Calculated properties

Task: estimate the r2SCAN+U result for cubic copper magnesium cobalt oxide (Cu₃MgCo₄O₁₂) (space group Im3̄).
Answer: energy above hull 130 meV/atom, states at Fermi level 0.35 per eV per atom, unenhanced Sommerfeld coefficient 16.4 mJ/(mol K²) and density 6.10 g/cm³

Measurements on Ni7Zn6Ge2 (Fd-3m) find a density of 8.35 g/cm³ (filled Ni2Ti type, X-ray density, X-ray diffraction).
Task: estimate the r2SCAN result for cubic nickel zinc germanide (Ni₇Zn₆Ge₂) (space group Fd3̄m).
Answer: energy above hull 22 meV/atom, cohesive energy 3.51 eV/atom, states at Fermi level 0.41 per eV per atom, unenhanced Sommerfeld coefficient 14.5 mJ/(mol K²) and density 8.58 g/cm³

Task: estimate the r2SCAN result for Ca3Ni4Si4 (space group Immm).
Answer: energy above hull 40 meV/atom, cohesive energy 4.54 eV/atom, states at Fermi level 0.46 per eV per atom, unenhanced Sommerfeld coefficient 11.9 mJ/(mol K²) and density 4.12 g/cm³

Q: What does r2SCAN+rVV10 give for monoclinic Tl₂Cr₂GeTe₆ (space group C2/m)?
A: The energy above hull is 45 meV/atom, the cohesive energy is 3.15 eV/atom, the states at Fermi level is 0.29 per eV per atom, the unenhanced Sommerfeld coefficient is 7.6 mJ/(mol K²), the density is 6.93 g/cm³ and the formation energy with spin-orbit coupling is -0.284 eV/atom.

Task: estimate the r2SCAN result for La3Ni9Si2 (space group Immm).
Answer: energy above hull 94 meV/atom, cohesive energy 4.89 eV/atom, states at Fermi level 0.63 per eV per atom, unenhanced Sommerfeld coefficient 20.9 mJ/(mol K²) and density 7.40 g/cm³

Q: What does PBEsol+DMFT give for hexagonal titanium hafnium boride (TiHf₂B₆) (space group P6/mmm) (keeping the ScHf₂B₆ lattice)?
A: The electronic heat capacity coefficient γ is 2.439 mJ/(mol K²).

In the lab, Co2Te3O8 (C2/c) shows a standard entropy of 319.2 J/(mol K) (powder, 298.15 K, relaxation calorimetry).
Q: What does a learned potential, harmonic, on a structure that the potential relaxed and DFT didn't give for monoclinic Co₂Te₃O₈ (space group C2/c)?
A: The ratio of the lowest phonon gap's upper edge to its lower (1 if there is no gap) by a learned potential is 1.04, the zero-point energy by a learned potential is 64.4 meV per atom and the vibrational entropy at 298 K by a learned potential is 280 J/(mol K).

In experiments on Ir (Fm-3m), the linear thermal expansion coefficient is 6.58 10⁻⁶/K (273 to 373 K, soft), the linear thermal expansion coefficient is 6.6 10⁻⁶/K (polycrystal, 291 to 373 K), the linear thermal expansion coefficient is 6.5 10⁻⁶/K (273 to 373 K), the Grüneisen parameter is 1.97 and the heat capacity is 25 J/(mol K) (293 K).
Task: estimate the PET-OMAD-S (machine-learned potential) result for rhombohedral Ir (space group R3̄m).
Answer: lowest optical phonon at the zone centre (negative if imaginary) 111.2 cm⁻¹, mean linear thermal expansion coefficient at 300 K 7.735 10⁻⁶/K, thermal expansion coefficient across the c axis at 300 K 8.054 10⁻⁶/K, thermal expansion coefficient along the c axis at 300 K 7.097 10⁻⁶/K, mean Grüneisen parameter at 300 K 3.036 and heat capacity at constant pressure at 300 K 24.41 J/(mol K)

Task: estimate the r2SCAN+rVV10 result for a-Si₀.₆₆Ca₀.₃₄O₁.₂₂₈N₀.₂₈₈ (remark: a learned potential made the glass).
Answer: vibrational entropy at 300 K 1.86 k_B per atom and zero-point energy 92.8 meV/atom

Task: estimate the r2SCAN result for V5Ir2Pt4 (space group Pbam).
Answer: energy above hull 54 meV/atom, cohesive energy 6.08 eV/atom, states at Fermi level 0.65 per eV per atom, unenhanced Sommerfeld coefficient 16.8 mJ/(mol K²), density 14.93 g/cm³ and formation energy with spin-orbit coupling -0.589 eV/atom

Q: What does r2SCAN+rVV10 give for monoclinic La₆P₂NTe₃ (space group C2/m)?
A: The energy above hull is 70 meV/atom, the cohesive energy is 5.52 eV/atom, the states at Fermi level is 0.47 per eV per atom, the unenhanced Sommerfeld coefficient is 13.2 mJ/(mol K²), the density is 6.24 g/cm³ and the formation energy with spin-orbit coupling is -1.789 eV/atom.

Q: What does r2SCAN give for tetragonal magnesium copper silicide (MgCu₂Si₂) (space group I4/mmm)?
A: The energy above hull is 80 meV/atom, the cohesive energy is 3.85 eV/atom, the states at Fermi level is 0.32 per eV per atom, the unenhanced Sommerfeld coefficient is 3.75 mJ/(mol K²) and the density is 4.63 g/cm³.